BeF6Nb [C2/m]
functional: r²SCAN+rVV10
volume per atom: 12.9 Å3/atom

AgMg2Sr [Cmcm]
functional: PBE
volume per atom: 27.3 Å3/atom

yttrium hexaboride (YB6) [Pm-3m]
functional: PET-MAD-S 1.6 (machine-learned potential)
volume per atom: 9.6 Å3/atom

CNNaO [R3m]
functional: r²SCAN+SOC
volume per atom: 13.8 Å3/atom
experiment: volume 13.93 Å³/atom (diffraction)

LiScTl [P-6m2]
functional: r2SCAN
volume per atom: 20.6 Å3/atom

face-centered cubic titanium
functional: PBEsol
volume per atom: 16.6 Å3/atom
experiment: Ti (P63/mmc): volume 17.66 Å³/atom (diffraction)

F6Ni2Rb [Fd-3m]
functional: r²SCAN+U
volume per atom: 14.2 Å3/atom

LiTa2WB6 [Amm2]
functional: PBE
volume per atom: 9.6 Å3/atom

AlCu [P4/mmm]
functional: PBEsol
volume per atom: 13.0 Å3/atom
experiment: AlCu (C2/m): volume 14.03 Å³/atom (diffraction)

F6SnTi [R-3]
functional: r²SCAN+rVV10
volume per atom: 12.4 Å3/atom

Ba5NiPd3Cu [Cmc21]
functional: r2SCAN
volume per atom: 30.6 Å3/atom

calcium fluoride (CaF2) [Fm-3m], -1% equibiaxial strain in (111)
functional: PBEsol
volume per atom: 13.2 Å3/atom
experiment: unstrained CaF2 (Fm-3m): volume 13.50 Å³/atom (100 K, diffraction)

CHf3N2 [P-3m1]
functional: r2SCAN
volume per atom: 11.9 Å3/atom

ThIr2In [P63/mmc]
functional: r2SCAN
volume per atom: 20.6 Å3/atom

Hf6NiTe2 [P-62m]
functional: r2SCAN
volume per atom: 20.4 Å3/atom

B2 cobalt aluminide [Pm-3m], +0.75% uniaxial strain parallel to [110]
functional: PBE
volume per atom: 11.5 Å3/atom

cadmium germanium nitride (CdGeN2) [R-3m]
functional: LDA
volume per atom: 10.7 Å3/atom

PtSi4Zr4 [C2/m]
functional: r2SCAN
volume per atom: 17.4 Å3/atom

MgMn2Ge2 [I4/mmm]
functional: r2SCAN
volume per atom: 17.6 Å3/atom

BNa2O3Rb [Pmmn]
functional: r2SCAN
volume per atom: 14.8 Å3/atom
experiment: volume 13.81 Å³/atom (diffraction)

ZnSi2O2N2 [R-3m]
functional: r²SCAN+rVV10
volume per atom: 10.1 Å3/atom

Cu3Sn [P6_3/mmc]
functional: SevenNet-0 (machine-learned potential)
volume per atom: 14.5 Å3/atom
experiment: Cu3Sn (Cmcm): volume 14.29 Å³/atom (293 K, diffraction)

ClNbO4 [Pc]
functional: r²SCAN+rVV10
volume per atom: 14.6 Å3/atom

alpha-gallium fluoride
functional: PET-OMat-S (machine-learned potential)
volume per atom: 12.5 Å3/atom
experiment: volume 11.77 Å³/atom (293 K, diffraction)

AgPbMgF7 [Pnma]
functional: r2SCAN
volume per atom: 15.6 Å3/atom

B1 hafnium carbide, at a pressure of 4 GPa
functional: PBEsol
volume per atom: 12.0 Å3/atom

I6In2LaLi [R3]
functional: r²SCAN+rVV10
volume per atom: 41.2 Å3/atom

AuCrSeTe [R3m]
functional: HSE06
volume per atom: 25.6 Å3/atom

Cs4Mo3O10(OH)2 [P1]
functional: r2SCAN
volume per atom: 20.1 Å3/atom

CsO6TeV [Ima2]
functional: r2SCAN
volume per atom: 14.3 Å3/atom

rock-salt magnesium selenide, +1.5% uniaxial strain parallel to [110]
functional: PBE
volume per atom: 21.6 Å3/atom

β-MgPd3
functional: PET-MAD-S 1.6 (machine-learned potential)
volume per atom: 15.2 Å3/atom